crystal	space group	system	functional	remark	result	lab value
Ir	-	-	r2SCAN	-	mean density of states in a window of roughly ±0.2 eV centred on E<sub>F</sub> 0.867 states/eV per atom; mean magnitude of the group velocity on the Fermi surface 8.302 10⁵ m/s; Drude plasma energy ħω_p averaged over directions 10.79 eV; orientationally averaged ρλ figure of merit 3.736 10⁻¹⁶ Ω m²	Ir (Fm-3m): product of resistivity and mean free path = 3.8 10⁻¹⁶ Ω m² (film, 295 K, by Fuchs' model, Fuchs-Sondheimer fit of resistivity against thickness)
CaZn<sub>2</sub>O<sub>3</sub>	I4/mmm, tetragonal	-	r2SCAN	-	mass density 5.397 g cm⁻³; average nearest-neighbour interatomic distance 2.083 Å; a-axis lattice constant 3.220 Å; lattice parameter c 12.98 Å; average distance from the Ca site to its 6 nearest neighbors 2.277 Å	-
AlB2-type ScB<sub>2</sub>	-	-	LDA	-	mean density of states in a window of roughly ±0.2 eV centred on E<sub>F</sub> 0.305 states/eV per atom; mean magnitude of the group velocity on the Fermi surface 6.046 10⁵ m/s	-
Cs<sub>2</sub>HfO<sub>3</sub>	Cmcm, orthorhombic	-	r2SCAN	-	formation enthalpy -2.70 eV atom⁻¹	-
GaAl3NSb3	Cm	-	PBEsol	-	formation enthalpy -0.10 eV atom⁻¹	-
CoNi<sub>4</sub>AlSi<sub>4</sub>	Cmmm, orthorhombic	-	PBEsol	-	mass density 6.551 g cm⁻³; average nearest-neighbour interatomic distance 2.370 Å; a-axis lattice constant 3.988 Å; cell parameter along the b axis 19.83 Å; lattice parameter c 2.776 Å; average nearest-neighbor distance around Al (CN = 8) 2.480 Å	-
Hf<sub>2</sub>Cd	I4/mmm, tetragonal	-	phonons alone in r2SCAN, at 300 K	-	electron mean free path λ (300 K) 3.9 nm	-
Sn<sub>3</sub>S<sub>2</sub>Se<sub>4</sub>	R3, rhombohedral	atomically thin sheet, 1 ML	PBE+D3(BJ)	-	energy of cleavage 0.35 J m⁻²	-
Ca<sub>5</sub>ZnTi<sub>6</sub>O<sub>18</sub>	P3, trigonal	-	r2SCAN	-	volume per atom 11.2 A^3/atom	-
La<sub>2</sub>Cu<sub>4</sub>O<sub>7</sub>	C2/m, monoclinic	-	r2SCAN+rVV10	-	volume per atom 13.8 A^3/atom	-
Rb2SrMgP2	Ibam	-	HSE06	-	computed E<sub>gap</sub> 1.90 eV	-
TaW2Mo	Pmmm	-	PET-OMAD-S (machine-learned potential)	without LO-TO splitting	highest-frequency Γ mode without LO–TO splitting 248 cm⁻¹	-
PaScOs2	Fm-3m	-	r2SCAN	-	volume per atom 18.7 A^3/atom	-
Si2N2O	Cmc21	at 1.5 GPa	LDA	-	computed E<sub>gap</sub> 5.11 eV	-
ordered Ga<sub>0.2</sub>Al<sub>0.8</sub>As<sub>0.8</sub>Sb<sub>0.2</sub>	R3m, rhombohedral	-	PBEsol	-	volume per atom 23.9 A^3/atom	-
Ba<sub>2</sub>MoO<sub>5</sub>	P4mm, tetragonal	-	r2SCAN+U	-	formation enthalpy -2.68 eV atom⁻¹	-